First-principles data

Within r2SCAN, LaAgZn (space group C2/m) is found to have an average Bader charge of La of 1.38 e, an average Bader charge of Ag of -0.90 e and an average Bader charge of Zn of -0.48 e. Cs6AuCl5 (space group C2/m) was studied in r²SCAN+rVV10, where its atomic volume equals 42.1 Å³ per atom. the a-HfO2/crystalline Hf3NbN4 interface, with 2 interfacial O atoms per nm² was studied in r²SCAN with HSE06 band edges (remark: a learned potential made the glass; doubtful), where its hole Schottky barrier equals 4.164 eV. Within HSE06 + SOC, electron carriers in Ca2HfZrO6 (space group P2_1/c) is found to have a thermopower S with 1e+18 carriers/cm³ at 600 K of -622 uV/K, a thermopower S with 1e+19 carriers/cm³ at 600 K of -426 uV/K, a thermopower S with 1e+20 carriers/cm³ at 600 K of -248 uV/K and a thermopower S with 1e+21 carriers/cm³ at 600 K of -128 uV/K. Within r2SCAN, SrBiO2(NO3) (space group Cm) (remark: signs depend on the cell's orientation) is found to have a r21 of -1.95 pm/V, a r42 of 1.17 pm/V, a r33 of -0.93 pm/V, a r23 of 0.66 pm/V, a r62 of 0.61 pm/V and a r13 of 0.38 pm/V. Within vdW-DF-cx, L12 CrPt3 (space group Pm-3m) is found to have an elastic constant C12 of 213.3 GPa, an elastic constant C44 of 137.6 GPa, a max. atomic spin moment ms of 2.797 μB, a Poisson's ratio νH in the Hill approximation of 0.318, a vL (polycrystal) of 4.759 km s⁻¹ and a polycrystalline transverse sound velocity of 2.459 km s⁻¹. As measured, CrPt3 (Pm-3m) has an ordered moment of 2.88 μB (for Cr, polarized neutron diffraction). Sc3ReOs2Ge2B (space group Amm2) was studied in r2SCAN, where its modulus of elasticity in shear equals 104 GPa and its elastic modulus (E) equals 263 GPa. Mn2PtAuSb2 (space group R3m) was studied in r2SCAN, where its atomic volume equals 21.0 Å³ per atom. Substitutional F on the O site (F_O) (site 1 of 7) in Al2Ti2GeO9 (space group C2/m) (1-in-18 replacement) was studied in HSE06, where its energy of substitution equals 0.34 eV. Within r²SCAN+rVV10, Rb2Cu2NpTe4 (space group C2/m) is found to have an average Bader charge of Rb of 0.78 e, an average Bader charge of Cu of 0.22 e, an average Bader charge of Np of 1.68 e and an average Bader charge of Te of -0.91 e. Within r2SCAN, zinc-blende ZnTe (biaxially strained by -1% in the (001) plane) is found to have an atomic volume of 28.3 Å³ per atom. Measurements on unstrained ZnTe (F-43m) find a volume of 28.22 Å³/atom (diffraction). Within r²SCAN with HSE06 band edges, substitutional Fe on the Nb site (Fe_Nb) in CuNb3O8 (space group P2_1/c) (4e site (0.25, 0.75, 0.42)) (remark: further charges may be stable) is found to have an emission FWHM at room temperature for hole capture in charge state -3 of 0.32 eV. C12H6N4 (space group C2/c) was studied in r²SCAN+rVV10, where its electron effective mass for density of states calculations equals 2.6 m0, its electron effective density of states (Nc) at room temperature equals 1.1e+20 cm⁻³, its energy separation between the two lowest conduction bands equals 0.04 eV, its hole mass equals 2.8 m0, its DOS effective mass m*_DOS (holes) equals 8.0 m0 and its effective density of states for holes at room temperature equals 5.7e+20 cm⁻³. KCa2Cd2Sb3 (space group Pnma) was studied in r²SCAN+rVV10, where its K 3p electron count per atom (filled states) equals 6.0, its K 3p-band center vs. VBM (occupied states) equals -15.02 eV, its Cd 4d electron count per atom (filled states) equals 10, its Cd 4d-band center vs. VBM (occupied states) equals -9.24 eV, its Sb 5s electron count per atom (filled states) equals 1.8 and its Sb 5s-band center vs. VBM (occupied states) equals -9.15 eV. Ta2V4N3 (space group C2/m) was studied in HSE06, where its formation energy per atom equals -1.01 eV per atom. Within mBJ, Mg5NiO6 (space group C2/m) is found to have a max. atomic spin moment ms of 1.775 μB.